Computed values

With PBEsol, for one domain at 0 K, we obtain for wurtzite ZnO (space group P63mc) a size of the longitudinal piezoelectric coefficient d along c of 12.0 pC/N.

With DFT (r2SCAN), we obtain for tolbachite (CuCl₂) (space group C2/m) a spin moment of Cu of 0.57 μB. In experiments on CuCl2 (C2/m), the ordered moment is 0.5 μB (for Cu, at 2 K, by neutron diffraction, on a powder).

Calculations on O3 S3 Sc4 (space group C2) (with the lattice vectors of Ti₄S₃O₃) with hybrid DFT (HSE06) (remark: doubtful: a control may not isolate what it is meant to, or may not be quite as described) yield a calculated band gap of 2.87 eV.

With DFT (r2SCAN), we obtain for Ag2 F8 Rb1 Ti1 (space group P1̄) a nearest neighbours (Ti–F) of 1.87 Å, a nearest neighbours (Ag–F) of 2.15 Å and a nearest neighbours (Rb–F) of 2.82 Å.

Calculations on Ta1 V5 W6 (space group Immm) with DFT (r2SCAN) yield a states at the Fermi level per eV per atom of its element (Ta 5d) of 0.48, a states at the Fermi level per eV per atom of its element (V 3d) of 0.82 and a states at the Fermi level per eV per atom of its element (W 5d) of 0.62.

Calculations on delafossite CoPtO₂ with DFT (r2SCAN) yield an electron phonon coupling lambda of 0.07, a three lowest branches share of lambda of 97 %, a superconducting temperature of 0.00 K, a superconducting temperature anisotropic of 0.00 K, a Sommerfeld coefficient with phonon enhancement of 0.83 mJ/(K² mol of formula units) and a states of both spins at Fermi level of 0.08 per eV per atom.

With r2SCAN with HSE06 band edges, we obtain for a Geᵢ center in Al4 Ge1 O8 (space group C2/m) (growth conditions most conducive to defect formation) (remark: further charges may be stable) a formation energy with Fermi level at valence band top (charge +4) of -6.01 eV, a formation energy with Fermi level at valence band top (charge +3) of -3.96 eV, a formation energy with Fermi level at valence band top (charge +2) of -2.95 eV, a formation energy with Fermi level at valence band top (charge +1) of 1.32 eV and a formation energy with Fermi level at valence band top (charge 0) of 4.94 eV.

With rev-vdW-DF2, we obtain for Hf2 S2 Se4 Ta1 (space group P3m1) a lattice constant a of 3.607 Å, a lattice constant c of 18.21 Å, a density of 7.427 g/cm³ and a mean distance to the nearest neighbour of 2.593 Å.